First-principles data

* monoclinic KCoPO4·H2O in Pc: r2SCAN+U K 3p electron count per atom (filled states) 6.0, occupied K 3p band centre relative to the VBM -12.08 eV, Co 3d electron count per atom (filled states) 7.2, occupied Co 3d band centre relative to the VBM -2.43 eV, H 1s electron count per atom (filled states) 0.4, occupied H 1s band centre relative to the VBM -8.13 eV
* triclinic SiGe3S4Se4 in P1: PBEsol formation energy from the elements -0.3 eV/atom
* hexagonal MoRu3 in P-6m2: r2SCAN superconducting gap parameter Δ 1.4 meV, superconducting gap spread 32 %, London penetration depth λ_L 38 nm, coherence length 45 nm, electronic heat capacity coefficient renormalised by electron-phonon coupling 16 mJ/(K² mol of formula units), spin-summed Fermi-level DOS 0.96 per eV per atom
* orthorhombic Cu2CdGeTe2Se2 in Fmm2, N substituting for Se (N_Se), at the chemical potential limit most favorable to the defect: r2SCAN+rVV10 with HSE06 band edges ΔE_f(q = 0) with the Fermi energy at the VBM 2.90 eV, ΔE_f(q = -1) with the Fermi energy at the VBM 2.93 eV
* orthorhombic CoB in Pnma, (001) biaxial strain, ε = +1.6%: r2SCAN cell volume per atom 8 Å3/atom [experiment: unstrained CoB (Pnma): volume = 7.86 Å³/atom (diffraction)]
* orthorhombic SrCoSn2 in Cmcm: r2SCAN DOS at the Fermi level (SOC included) 0.41 per eV per atom
* NaTaN2 in R-3m: r2SCAN + spin-orbit coupling thermoelectric power of the undoped crystal parallel to the a axis at 900 K 209 uV/K, Seebeck coefficient along c at zero doping and T = 900 K -620 uV/K
* rhombohedral SbGa3P3As in R3m: HSE06 theoretical E_gap 0.0 eV
* trigonal Hf2MoC3 in P-3m1: PBEsol D(E) averaged from about 0.2 eV below to about 0.2 eV above E_F 0.240 states/eV per atom, G_H 204.9 GPa, Young's modulus E in the Hill approximation 496.0 GPa, elastic stiffness constant C11 544.5 GPa, elastic stiffness constant C12 141.6 GPa, elastic stiffness constant C13 166.6 GPa
* Sc6As2Te3S in C2/m: r2SCAN imaginary part of the interband dielectric function at 0.5 eV 37, imaginary part of the interband dielectric function at 0.75 eV 11, imaginary part of the interband dielectric function at 1 eV 5.1, imaginary part of the interband dielectric function at 1.25 eV 6.2, imaginary part of the interband dielectric function at 1.5 eV 11, imaginary part of the interband dielectric function at 2 eV 9.1
* Sm5Ir3 in P4/ncc, (211) surface: r2SCAN (remark: perhaps lowered by a distortion) surface energy per unit area 1.1 J/m²
* CaHg2Cl6 in P-1: r2SCAN+rVV10 shifted to the HSE06 gap long-wavelength limit of the optical refractive index n_∞ 1.85, ε_inf 3.43, 589 nm refractive index 1.89, optical anisotropy Δn in the long-wavelength limit 0.196, birefringence value (Δn) at λ = 589 nm 0.215, Abbe value 29
* HfNi2Ga on H-terminated diamond(111): r2SCAN with HSE06 band edges (remark: this method failed its lab check) electron barrier height 4.83 eV, hole barrier height 0.47 eV
* orthorhombic MnCo4Ni5 in Cmmm: r2SCAN theoretical E_gap 0.0 eV
* tetragonal UCoAs2 in P4/nmm: r2SCAN electronic density of states at the Fermi level N(E_F) 0.56 per eV per atom
* K3Y2HfS6 in C2/m: r2SCAN electric field gradient (EFG) V_zz at yttrium nuclei 1.43 ×10²¹ V/m², EFG asymmetry parameter η at the Y site 0.06, electric field gradient (EFG) V_zz at hafnium nuclei -1.41 ×10²¹ V/m², EFG asymmetry parameter η at the Hf site 0.31, absolute value of the nuclear quadrupole coupling constant of hafnium 115 MHz, highest Hf NQR frequency 24.3 MHz